{"formula": "RbNaCdTe2", "sg": "I-4m2", "xc": "PET-MAD-S 1.6+D3(BJ) (machine-learned potential)", "volume [Å³/atom]": 33.5}
{"formula": "alpha-Zr", "sg": "P63/mmc", "measured": "volume = 23.28 Å³/atom (diffraction)", "xc": "r2SCAN+rVV10", "volume [Å³/atom]": 23.3}